Formula	Symmetry	Case	Functional	Remark	Top optical phonon [cm⁻¹]	observed
trigonal In2GaAsSb2	P3m1	-0.75% biaxial strain in the (0001) plane	DFT-r2SCAN	without LO-TO splitting	222	-
monoclinic TaMoPd10	C2/m	-	DFT-r2SCAN	without LO-TO splitting	230	-
jadeite (NaAlSi2O6)	-	-	DFT-r2SCAN	without LO-TO splitting	1085	-
tetragonal SrPdSb3	I4mm	-	DFT-HSE06	without LO-TO splitting	154	-
isoferroplatinum (FePt3)	-	+3% uniaxial strain along [110]	DFT-HSE06	not the ground state; without LO-TO splitting	190	-
orthorhombic SiP2	Pnma	-	r²SCAN+rVV10	without LO-TO splitting	544	SiP2 (Pa-3): highest zone-centre phonon 485 cm⁻¹ (Raman scattering)
trigonal KLiBe2As2	P-3m1	-	DFT-PBEsol	without LO-TO splitting	570	-
IrIn2	Fm-3m	-	DFT-PBEsol	without LO-TO splitting	151	-